Simulation summary

r2SCAN gives intermetallic Ca4AuCu [I422, tetragonal] (+2% isotropic strain within the (001) plane) (remark: without LO-TO splitting) a highest zone-center phonon frequency of 185 cm-1. r2SCAN gives Ba12Cl5F19 [P-62m, hexagonal] (remark: without LO-TO splitting) a highest zone-center phonon frequency of 337 cm-1. r2SCAN+rVV10 gives the silver cadmium tin sulfide Ag2CdSnS4 [Pm, monoclinic] (remark: without LO-TO splitting) a highest zone-center phonon frequency of 359 cm-1. PBEsol predicts that MgV2O6 [C2/m] (-0.8% biaxial strain in the (001) plane) (remark: doubtful: this method may have relaxed the cell to another structure than the given one; without LO-TO splitting) has a highest zone-center phonon frequency of 1003 cm-1. In experiments on unstrained MgV2O6 (C2/m), the highest zone-centre phonon is 925 cm⁻¹ (powder, Raman). r2SCAN gives the iridium silicide Ir3Si4 [Pnma, orthorhombic] (remark: without LO-TO splitting) a highest zone-center phonon frequency of 485 cm-1. SevenNet-l3i5 (machine-learned potential) predicts that ordered In0.5Ga0.5As0.25P0.5Sb0.25 [P2, monoclinic] (at 1 GPa) (remark: without LO-TO splitting) has a highest zone-center phonon frequency of 316 cm-1. r2SCAN gives Ag3RhF8 [C222] (remark: has imaginary modes; without LO-TO splitting) a highest zone-center phonon frequency of 555 cm-1. r2SCAN predicts that Sr2CaWN4 [Pmn21] (remark: without LO-TO splitting) has a highest zone-center phonon frequency of 888 cm-1. MACE-MPA-0 (machine-learned potential) predicts that the potassium strontium oxide K2SrO2 [P-3m1, trigonal] (remark: without LO-TO splitting) has a highest zone-center phonon frequency of 341 cm-1. PET-OMat-S (machine-learned potential) gives B2NP [P-4m2] (remark: without LO-TO splitting) a highest zone-center phonon frequency of 907 cm-1. PBEsol gives the strontium aluminum arsenide Sr3Al2As4 [C2/c, monoclinic] (at 1 GPa) (remark: without LO-TO splitting) a highest zone-center phonon frequency of 351 cm-1. r2SCAN predicts that Ga3Al2N4Sb [R3m, rhombohedral] (remark: without LO-TO splitting) has a highest zone-center phonon frequency of 797 cm-1.